Within r²SCAN+U, KCoPO4·H2O (Pc) is found to have a magnetic moment of 0.00 μB/atom.
Within HSE06+SOC, a GaSb/In0.375Ga0.625As0.25Sb0.75 heterostructure on GaSb(001) is found to have an electron barrier from the first layer into the second of -0.354 eV, a hole barrier from the first layer into the second of 0.0441 eV, a calculated first layer's gap of 0.589 eV and a calculated second layer's gap of 0.279 eV.
In3Ag2RhMg3 (P-62m) was studied in r²SCAN, where its mean Bader basin volume (Mg) equals 6.7 Å³, its mean Bader basin volume (Rh) equals 23.7 Å³, its mean Bader basin volume (Ag) equals 28.7 Å³ and its mean Bader basin volume (In) equals 24.5 Å³.
MgCuAgSiTe4 (I-4) (fixed AgCuCdSiTe4 cell) was studied in PET-OMat-S (machine-learned potential), where its lowest optical phonon at the zone centre (negative if imaginary) equals 40.54 cm⁻¹.
InTeBr (P21/c) was studied in r²SCAN+SOC, where its undoped conductivity over relaxation time (best conducting, 900 K) equals 3.9e-05 ×10¹⁸ per Ω m s, its undoped conductivity over relaxation time (second, 900 K) equals 3e-05 ×10¹⁸ per Ω m s and its undoped conductivity over relaxation time (third, 900 K) equals 2.8e-05 ×10¹⁸ per Ω m s.
Within r²SCAN+rVV10, VAcCsS4 (P21/m) is found to have a sizes of spin moments (with spin-orbit coupling, V) of 0.83 μB.
ZnAgAu2 (Fm-3m) (at 16 GPa) was studied in r²SCAN, where its density of states within about 0.2 eV of the Fermi level equals 0.242 states/eV per atom and its mean Fermi velocity equals 14.87 10⁵ m/s.
BaMgF4 (Cmc21) was studied in r²SCAN, where its formation energy equals -4.02 eV/atom.
Within r²SCAN, Cu3Ag2 (P4/nmm) is found to have a shear modulus of 33 GPa and a Young's modulus of 91 GPa.
Cl on the S site in PaRbS3 (Pm-3m) was studied in r²SCAN+rVV10 with HSE06 band edges, where its zero phonon line (hole capture at charge 0) equals 1.59 eV, its relaxation energy (hole capture at charge 0) equals 0.24 eV, its mean phonon energy (hole capture at charge 0) equals 51 meV, its lower bound on the Huang Rhys factor (hole capture at charge 0) equals 4.7, its classical barrier to nonradiative capture (hole capture at charge 0) equals 1.90 eV and its emission peak if radiative (hole capture at charge 0) equals 1.35 eV.
Pt4La2SbAs3 (P-4m2) was studied in r²SCAN, where its electrons per atom (filled shells, Sb 5s) equals 1.6, its band centre from the Fermi level (filled shells, Sb 5s) equals -10.12 eV, its electrons per atom (filled shells, Sb 5p) equals 3.2, its band centre from the Fermi level (filled shells, Sb 5p) equals -4.38 eV, its electrons per atom (filled shells, As 4s) equals 1.6 and its band centre from the Fermi level (filled shells, As 4s) equals -11.81 eV.
Within r²SCAN, Ru2CaSiC (Cmcm) is found to have a field gradient Vzz (Ca) of -0.53 ×10²¹ V/m², a field gradient's asymmetry (Ca) of 0.19, a quadrupole coupling size (Ca) of 0.521 MHz, a highest NQR line (Ca) of 0.111 MHz, a field gradient Vzz (Ru) of -9.54 ×10²¹ V/m² and a field gradient's asymmetry (Ru) of 0.67.
Within r²SCAN, ordered Zr0.5Ti0.5O2 (P2/c) (at T = 300 K) is found to have a lattice thermal conductivity within one 100 nm grain (a) of 5.1 W/(m K), a lattice thermal conductivity within one 100 nm grain (b) of 4.0 W/(m K) and a lattice thermal conductivity within one 100 nm grain (c) of 6.1 W/(m K).
Within r²SCAN, InRh5Ca2As2 (P4/mbm) is found to have a quadrupole coupling size (In) of 33.3 MHz, a highest NQR line (In) of 5.55 MHz, a field gradient Vzz (As) of -2.35 ×10²¹ V/m², a field gradient's asymmetry (As) of 0.16, a quadrupole coupling size (As) of 17.7 MHz and a highest NQR line (As) of 8.88 MHz.
the Au(001)/TiO2-terminated BaTiO3(001) interface was studied in r²SCAN+rVV10 (remark: this method failed a lab check: a work of adhesion's change between two substrates), where its work of separation equals 1.00 J/m², its work of adhesion (at most twice the metal's surface energy) equals 1.00 J/m² and its contact angle equals 107 degrees.
Cu2BaGeSe4 (P3121) was studied in r²SCAN+rVV10, where its distance to the next valence band equals 0.00 eV.
Within r²SCAN, the CuNiLa2Ge4(113) surface (Amm2) (top layer Ni, then Ge) is found to have a work function of 3.80 eV.
Ta3LuO9 (P21/m) was studied in r²SCAN, where its percent change of axes for 1 percent of volume (a) equals 0.35, its percent change of axes for 1 percent of volume (b) equals 0.30 and its percent change of axes for 1 percent of volume (c) equals 0.36.
Interstitial H in Cu2CdSnTe3S (Cm) was studied in r²SCAN+rVV10 with HSE06 band edges (remark: further charges may be stable), where its transition level above valence band (+1/-1) equals 0.61 eV and its transition level below conduction band (+1/-1) equals 0.11 eV.
Within r²SCAN, Be8Ru3Ti (P3m1) is found to have a unscreened plasma energy of free electrons of 3.20 eV, a least unscreened plasma energy over polarisations of 2.38 eV, a lowest plasmon of 21.03 eV, a sunlight absorbed by an opaque piece of 41 %, a daylight through a 10 nm film of 14 % and a width of hyperbolic range of 0.00 eV.
Sr3LiAs2H (Pnma) was studied in r²SCAN, where its electron effective mass equals 0.99 m_e.
Within r²SCAN, Sn3PO4F3 (R3) is found to have a highest phonon frequency of 1087 cm-1 and a highest longitudinal phonon frequency at gamma of 1087 cm-1.
Within r²SCAN+rVV10, the Ir(001)/MoSi-terminated Mo3Si(001) interface is found to have a spacing of 1.97 Å.
GaRhTa (Pnma) was studied in r²SCAN, where its bulk modulus equals 189 GPa.
Within r²SCAN+rVV10, Ac2LaRb3Te6 (C2/m) is found to have an energy above hull of 2 meV/atom, a cohesive energy of 4.21 eV/atom, a density of 5.31 g/cm³ and a formation energy with spin-orbit coupling of -1.749 eV/atom.
Within PET-OMAD-S (machine-learned potential), CuPtTi (P-6m2) is found to have a lowest optical phonon at the zone centre (negative if imaginary) of 59.06 cm⁻¹.
Ni2Zr3Y2 (C2/m) was studied in r²SCAN, where its states at the Fermi level equals 1.09 per eV per atom.
Mn2Cm2O7 (Fd-3m) was studied in r²SCAN+U, where its electrons per atom (filled shells, O 2p) equals 4.9 and its band centre from the Fermi level (filled shells, O 2p) equals -3.77 eV.
Within r²SCAN, the B2 caesium iodide(110) surface is found to have a surface ionization energy of 5.19 eV. As measured, CsI (Pm-3m) has a surface ionisation energy of 6.45 eV (photoelectric threshold).
Within r²SCAN+rVV10, TaKOI4 (C2) is found to have a nearest neighbours (Ta–O) of 1.83 Å, a nearest neighbours (Ta–I) of 2.77 Å and a nearest neighbours (K–I) of 3.50 Å.
Within Boltzmann equation in r²SCAN+rVV10, TiSeS (P-3m1) (temperature: 300) is found to have a mean lattice thermal conductivity in r2SCAN with dispersion forces at 300 K of 5.91 W/(m K), a lattice thermal conductivity in its worst direction at 300 K by the Boltzmann equation in r2SCAN of 1.93 W/(m K), a ratio of the best direction's lattice thermal conductivity to the worst's at 300 K by the Boltzmann equation in r2SCAN of 4.09 and a mean width of the phonons, as a share of their frequency, at 300 K by the Boltzmann equation in r2SCAN of 3.40 %. In the lab, TiSeS (alloy, P-3m1) shows a thermal conductivity of 0.96 W/(m K) (300 K, less the electrons' part).
Within GGA-PBEsol, SnAuCo2 (P4/mmm) is found to have a density of states within about 0.2 eV of the Fermi level of 0.806 states/eV per atom, a mean Fermi velocity of 2.045 10⁵ m/s, a spin polarisation near the Fermi level of -64.98 % and a largest spin moment on one atom of 0.646 μB.